Calculated properties

formula & space group & system & observed & method & remark & average volume per atom [Å³ per atom] \\
\hline
α-cuprous azide & - & - & - & BLYP & - & 60.5 \\
ScSnIO6 & P312 & - & - & DFT-PBEsol & - & 14.1 \\
YbCaI$_4$ & P2/m & - & - & r²SCAN+rVV10 & - & 39.9 \\
RhPtScMg & F-43m & - & - & PET-MAD-S 1.6 (machine-learned potential) & - & 15.9 \\
AgLa$_4$ & I4/mmm & - & - & DFT (r2SCAN) & - & 34.3 \\
Cu$_2$SiO$_3$ & P1 & - & - & DFT (r2SCAN) & - & 13.1 \\
Mo$_{0.5}$V$_{0.5}$B & Cmcm & random substitutional alloy & - & DFT (r2SCAN) & - & 9.7 \\
CdMg$_2$Ir$_4$Si & Fmm2 & - & - & DFT-PBEsol & - & 14.4 \\
NiFe$_2$Mn & P4/mmm & biaxially strained by -1.6% in the (001) plane & - & MEAM (force field) & - & 11.7 \\
Li11Mn13O32 & C2/m & - & - & r²SCAN+U & - & 9.6 \\
RuPtGa2 & Fm-3m & - & - & LAK & - & 14.5 \\
SrZr$_{0.25}$Sn$_{0.75}$O$_3$ & I4/mcm & random substitutional alloy & - & DFT (r2SCAN) & The cell didn't keep the structure that is given, since the atoms of one kind of site moved 0.32 Å together, so its values are those of a distorted form & 13.4 \\
AlCu$_2$Si$_2$ & P-3m1 & - & - & MACE-MPA-0 (machine-learned potential) & - & 14.9 \\
AlGa$_4$As$_3$N$_2$ & C2 & at 16 gigapascals & - & hybrid DFT (HSE06) & - & 15.3 \\
Zn3Al & C2/m & +2% biaxial strain in the (010) plane & - & SevenNet-0 (machine-learned potential) & - & 15.6 \\
AlAgPdHf & F-43m & - & - & PBEsol+SOC & - & 16.6 \\
CsCl-type calcia & - & - & CaO (Fm-3m): volume 13.94 Å³/atom (298 K, diffraction) & SevenNet-0 (machine-learned potential) & - & 12.7 \\
CaTeO$_4$ (calcium tellurate) & Pbcn & - & CaTeO4 (Pna21): volume 16.87 Å³/atom (293 K, diffraction) & DFT (r2SCAN) & - & 13.8 \\
SO$_3$ (sulfuric anhydride) & Ama2 & - & SO3 (Pna21): volume 14.34 Å³/atom (diffraction) & r²SCAN+rVV10 & - & 12.6 \\
Al$_8$CoFeMn$_2$ & I4/mmm & - & - & hybrid DFT (HSE06) & doubtful & 12.9 \\
Ca5Sm2Ir & R-3m & - & - & DFT (r2SCAN) & - & 38.8 \\
In$_6$S$_7$ (hexaindium heptasulfide) & P2$_1$/m & biaxially strained by -1.5% in the (010) plane & unstrained In6S7 (P21/m): volume 22.86 Å³/atom (diffraction) & PET-OMat-S (machine-learned potential) & - & 23.6 \\
Ac$_3$LaK$_4$Se$_8$ & R-3m & - & - & r²SCAN+rVV10 & - & 33.4 \\
RbAs$_4$N$_3$O$_6$ & P6/mmm & - & - & DFT (LDA) & - & 15.8 \\